a (211)-oriented Sc2Ni2Sn surface (P4/mbm) (no spin) was studied in r2SCAN, where its surface energy equals 1.4 J/m².
Within AFQMC on cohesion (against r2SCAN+rVV10), ZrOSe (Pnma) is found to have a correction by AFQMC to the cohesive energy of -0.04 eV per atom.
CaGaGe (Imm2) was studied in r2SCAN, where its mean interband ε2 from 800 to 2500 nm equals 20.
Within HSE03, W2AlSi3 (P4mm) is found to have a calculated band gap of 0.0 eV.
Within r2SCAN, Y2ReB6 (Pbam) is found to have an elastic constant (C44) of 199 GPa, an elastic constant (C55) of 204 GPa and an elastic constant (C66) of 198 GPa.
Within r2SCAN, a (100)-oriented LiSrBO3 surface (P21/c) (O termination above Li, from the bulk band edges) is found to have a surface ionization energy of 5.9 eV.
RuCu2 (Immm) was studied in MACE-MPA-0 (machine-learned potential), where its lowest optical phonon at the zone centre (negative if imaginary) equals 132.4 cm⁻¹.
Within r2SCAN with HSE06 band edges, the V_O defect in NaBaP3O9 (P212121) (site 4a at 0.18 0.69 0.13) (remark: further charges may be stable) is found to have a zero phonon line (electron capture at charge +2) of 4.42 eV, a relaxation energy (electron capture at charge +2) of 3.61 eV, a mean phonon energy (electron capture at charge +2) of 13 meV, a lower bound on the Huang Rhys factor (electron capture at charge +2) of 280.5 and a classical barrier to nonradiative capture (electron capture at charge +2) of 0.05 eV.
Within r2SCAN+rVV10, BiSb3Te3 (R-3m) is found to have a density of 6.90 g/cm³, an energy above competing phases of 6 meV/atom, a cohesive energy of 2.77 eV/atom and a states at Fermi level of 0.03 per eV per atom.
Within r2SCAN+rVV10, Cu(110) on top of Bi12SiO20(110) (remark: this method failed a lab check: work of separation) is found to have a work of separation of 1.08 J/m².
Y2HfZn6 (P6/mmm) was studied in r2SCAN, where its mean Bader charge (Y) equals 1.60 e, its mean Bader charge (Hf) equals 1.38 e and its mean Bader charge (Zn) equals -0.76 e.
Hf2TiN (Immm) was studied in r2SCAN (remark: without LO-TO splitting), where its highest zone-center phonon frequency equals 631 cm⁻¹.
The N_C defect in C22H14 (P21) (site 2a at 0.4 0.46 0.58) was studied in r2SCAN+rVV10 with HSE06 band edges, where its zero phonon line (electron capture at charge +1) equals 1.77 eV, its relaxation energy (electron capture at charge +1) equals 0.13 eV, its mean phonon energy (electron capture at charge +1) equals 162 meV, its lower bound on the Huang Rhys factor (electron capture at charge +1) equals 0.8, its classical barrier to nonradiative capture (electron capture at charge +1) equals 5.04 eV and its emission peak if radiative (electron capture at charge +1) equals 1.64 eV.
Experiment gives Ho2HgO4 (C2/m) a volume of 14.80 Å³/atom (diffraction). Ho2HgO4 (C2/m) was studied in r2SCAN, where its volume equals 15 Å³ per atom.
Within HSE12, Gd2BiO2 (I4/mmm) (+1% uniaxial strain along [001]) is found to have a volume of 21 Å³ per atom.
Within r2SCAN+rVV10, AgTe (C2/m) is found to have an electrons per atom (filled shells, Ag 4d) of 9.8, a band centre from the Fermi level (filled shells, Ag 4d) of -4.70 eV, an electrons per atom (filled shells, Te 5s) of 1.9, a band centre from the Fermi level (filled shells, Te 5s) of -11.72 eV, an electrons per atom (filled shells, Te 5p) of 4.4 and a band centre from the Fermi level (filled shells, Te 5p) of -3.33 eV.
BaAg2SnS4 (I222) (-3.6% uniaxial strain along [010], other dimensions held) was studied in r2SCAN, where its lowest optical phonon at the zone centre (negative if imaginary) equals 48.97 cm⁻¹.
When PbSnO3 (Fd-3m) is measured, the band gap is 2.8 eV (powder, UV-vis diffuse reflectance). Within MS0, PbSnO3 (R-3) is found to have a calculated smallest direct gap of 3.445 eV.
FeNi(101) on top of Ge2Sb2Te5(0001) was studied in r2SCAN+rVV10 (remark: this method failed a lab check: work of separation), where its work of separation equals 1.43 J/m².
Ba3Y4O9 (R3) was studied in PBEsol, where its shear modulus equals 48 GPa and its Young's modulus equals 126 GPa.
Rb2KHg2Cl7 (I4/mmm) was studied in r2SCAN+rVV10, where its nearest neighbours (Hg–Cl) equals 2.57 Å, its nearest neighbours (Rb–Cl) equals 3.22 Å and its nearest neighbours (K–Cl) equals 3.58 Å.
SrAl2Te4 (I422) was studied in r2SCAN, where its lattice constant a equals 8.406 Å, its lattice constant c equals 6.716 Å, its density equals 4.563 g/cm³ and its mean distance to the nearest neighbour equals 2.763 Å.
The V_Ga–Zn_Ga pair in GaP was studied in HSE06 (remark: the host may rearrange around Zn_Ga–v_Ga(-2); Zn_Ga–v_Ga can rearrange into a lower defect; v_Ga can rearrange into a lower defect), where its binding energy (positive if they attract) (Fermi level at mid-gap) equals -0.41 eV.
Na5Ba4SrMg5Ga5Se20 (I-4) was studied in r2SCAN, of the electrons alone, at long wavelengths, where its refractive index equals 2.243 and its birefringence equals 0.047.